Simulation summary

We ran SevenNet-0 (machine-learned potential) on orthorhombic Rb$_{2}$ZnO$_{2}$ (Ibam) and found that its average volume per atom is 19.8 Å^3/atom. Experiment gives Rb2ZnO2 (P21/c) a volume of 21.15 Å³/atom (diffraction). We ran HSE06 on monoclinic C$_{3}$H$_{9}$Cl$_{3}$GaOP (Cc) and found that its calculated E$_{g}$^dir is 6.66 eV and its calculated band gap including spin-orbit coupling is 6.57 eV. When orthorhombic Ru$_{2}$AgCu$_{3}$ (Amm2) (under 6 GPa) is calculated with PET-OMat-S (machine-learned potential), the minimum optical phonon frequency ω$_{min}$ at the Γ point (imaginary modes negative) is 58.66 cm^-1. When orthorhombic Y$_{4}$CoSn$_{8}$ (Pmm2) is calculated with r2SCAN, the shear elastic modulus is 39 GPa and the modulus of elasticity in tension is 98 GPa. We ran r2SCAN on rhombohedral Ta$_{4}$Nb$_{3}$Co$_{6}$ (R$\bar{3}$m) and found that its principal EFG component V$_{zz}$ at the Co site is -2.20 ×10²¹ V/m², its electric field gradient asymmetry η at the cobalt nucleus is 0.14, its magnitude of e²qQ/h at the Co site is 22.4 MHz and its maximum cobalt nuclear quadrupole resonance (NQR) frequency is 4.79 MHz. When trigonal iron thiogallate is calculated with r²SCAN+rVV10, the Weiss constant θ is 17 K. Experiment gives it a Curie-Weiss temperature of -160 K (from the magnetic susceptibility). We ran r2SCAN on monoclinic Cs$_{2}$Na$_{3}$LiAsP (Pm) and found that its CBM effective mass is 0.18 mₑ. We ran HSE06 on Tl2SeO4 (Pnma) and found that its optical dielectric constant is 3.60, its real part of the refractive index is 1.90, its optical anisotropy Δn is 0.035, its reflectance R (hν < E$_{g}$) is 0.096 and its electronic polarizability is 14.7 Å³ per formula unit. Experiment gives it a refractive index of 1.949 (orthorhombic, at 589 nm, least principal value). When orthorhombic Cu$_{2}$Au (Pnma) is calculated with r2SCAN, the copper 3d occupation number per atom is 9.8, the barycentre of the filled part of the Cu 3d band referenced to the Fermi energy is -2.65 eV, the gold 5d occupation number per atom is 9.7 and the barycentre of the filled part of the Au 5d band referenced to the Fermi energy is -5.04 eV. We ran r²SCAN with HSE06 band edges on a nitrogen-on-oxygen substitution in monoclinic lithium hafnate (Li$_{2}$HfO$_{3}$) (C2/c) (Wyckoff 4c, x = 0.25, y = 0.25, z = 0) (remark: further charges may be stable) and found that its zero-phonon line for electron capture in charge state 0 is 3.90 eV, its reorganization energy for electron capture by the q = 0 defect is 1.33 eV, its mean energy of the phonons coupled to electron capture by a center of charge 0 is 59 meV, its lower-bound estimate of the Huang–Rhys parameter S for electron trapping in charge state 0 is 22.6 and its PL band maximum ħω_max for radiative capture of a CBM electron in charge state 0 is 2.57 eV. When triclinic Y$_{2}$Cu(SO$_{4}$)$_{2}$(TeO$_{3}$)$_{2}$ (P$\bar{1}$) is calculated with r2SCAN, the mean on-site interatomic force constant (IFC) for Y is 200 N/m, the mean on-site interatomic force constant (IFC) for Cu is 206 N/m, the mean on-site interatomic force constant (IFC) for Te is 462 N/m, the mean on-site interatomic force constant (IFC) for S is 1230 N/m and the mean on-site interatomic force constant (IFC) for O is 301 N/m. When a lithium-on-magnesium substitution in tetragonal Cu$_{2}$MgSnTe$_{4}$ (I$\bar{4}$2m) is calculated with r²SCAN+rVV10 with HSE06 band edges, the charge-state transition level (0/−1) referenced to the VBM is 0.06 eV and the charge-state transition level (0/−1) under the CBM is 0.88 eV. When tetragonal Ba$_{2}$HfS$_{2}$Se$_{2}$ (I4/mmm) (biaxial ε$_{∥}$ = +1.2%, (001) plane) is calculated with DD-r²SCANH, the calculated smallest valence-to-conduction band gap at the same k-point is 1.862 eV. We ran r²SCAN+U on orthorhombic lithium cuprate (Li$_{2}$CuO$_{2}$) (Immm) and found that its average volume per atom is 9.7 Å^3/atom. Measurements on Li2CuO2 (Immm) find a volume of 9.85 Å³/atom (diffraction). When tetragonal Zr$_{2}$As (P4/nmm) is calculated with r2SCAN (remark: without LO-TO splitting), the highest optical phonon frequency at Γ is 302 cm^-1. We ran r²SCAN with HSE06's shift on amorphous Ge18Se29Te27S26 (remark: a learned potential made the glass; this method failed a lab check: Tauc gap, between like materials) and found that its calculated optical gap E$_{opt}$ from Tauc extrapolation is 1.024 eV. We ran r2SCAN on tetragonal AgCuHgGeTe$_{4}$ (I$\bar{4}$) and found that its average volume per atom is 30.4 Å^3/atom. We ran HSE06 on tetragonal TiNbMoAl$_{5}$ (P4/mmm) (remark: without LO-TO splitting) and found that its highest optical phonon frequency at Γ is 348 cm^-1. When monoclinic Ba$_{2}$Zn$_{4}$Ga (P2$_{1}$/m) is calculated with r2SCAN, the real part of the relative permittivity at 633 nm is -3.5 and the absorptive part ε$_{2}$ of the complex permittivity for 633 nm light is 17. When LaCo5 (Imma) is calculated with r2SCAN, the Fermi-level density of states is 0.78 per eV per atom. We ran r²SCAN+rVV10 on Ti6PdZn (P4mm) and found that its mass density is 5.87 g/cm³, its E$_{hull}$ (compound itself excluded from the hull) is 33 meV/atom, its cohesion energy is 4.66 eV per atom and its total DOS at the Fermi energy is 1.02 per eV per atom. When orthorhombic Cs$_{2}$CuF$_{4}$ (Cmce) is calculated with r²SCAN+U, the formation energy relative to the convex hull is 0.0 meV/atom and the mass density is 4.95 g/cm³. We ran r2SCAN on Ni8Rh2Zn (C2/m) and found that its shear elastic modulus is 95.8 GPa, its modulus of elasticity in tension is 250 GPa, its ν is 0.30, its mass density is 9.79 g/cm³, its bulk modulus B is 211 GPa and its A^U is 0.89. When trigonal Ra$_{3}$Rh$_{2}$H$_{12}$ (P$\bar{3}$m1) is calculated with r²SCAN shifted to the HSE06 gap, the absorption threshold for vertical transitions at α = 1 μm⁻¹ is 4.30 eV, the calculated absorption edge offset above E$_{g}$ is 0.26 eV, the absorption threshold for vertical transitions at α = 10 μm⁻¹ is 4.72 eV, the absorption coefficient at 589 nm from direct transitions is 0.00 per μm and the theoretical maximum power conversion efficiency of a 0.5 μm thick solar cell from direct absorption is 0.0 %.